Calculated properties

Crystal & Symmetry & System & Functional & Result & experiment \\
\hline
V2F5 & C2/c & - & a test of r²SCAN+U+rVV10's magnetic order (no splitting calculated) & average altermagnetic splitting ⟨ΔE⟩ from HSE06 0.000 eV & - \\
In2SeS & R3m & - & r²SCAN+rVV10 & net spin moment 0.00 μ_B/atom & - \\
CdInBr3 & Cmcm & - & r²SCAN+rVV10 & cell volume per atom 29.6 A^3/atom & - \\
antifluorite Li2O & - & nonmagnetic calculation & r²SCAN & formation enthalpy -1.98 eV atom⁻¹ & Li2O (Fm-3m): formation enthalpy = -598 kJ/mol (298 K, Kubaschewski thermochemical tables) \\
GaAlN2 & R-3m & - & r²SCAN & average electron effective mass 0.33 m_0 & - \\
WS2 & - & nanosheet, two monolayers stacked with a 180° twist, sulfur above tungsten & r²SCAN+rVV10 & VBM depth below vacuum 5.46 eV & - \\
rhombohedral perovskite KNbO3 & - & - & GGA-PBE & total (electronic + ionic) dielectric constant 27.6 & KNbO3 (Amm2): static permittivity = 1000 (single crystal, component paired with r42) \\
KPt4P & P4/nbm & - & r²SCAN & formation enthalpy -0.23 eV atom⁻¹ & - \\
Na2Sr2PbO5 & C2 & - & HSE & calculated bandgap energy 2.80 eV & - \\
PdSb3As3P & Pm-3m & - & DFT-LDA & formation enthalpy 0.03 eV atom⁻¹ & - \\
VMoC2(10-10) surface & R-3m & d_slab = 5.2 Å & GGA-PBEsol & mean distance to the closest neighbouring atom 1.942 Å; height difference between the highest and lowest nuclei in the film 4.241 Å; minimum distance between any two atoms 1.857 Å & - \\
BaSi2O2N2 & Cmc21 & - & GGA-PBE & ρ 4.41 g/cc; energy above the lowest-energy combination of other phases -3 meV atom⁻¹; E_coh 6.00 eV atom⁻¹ & - \\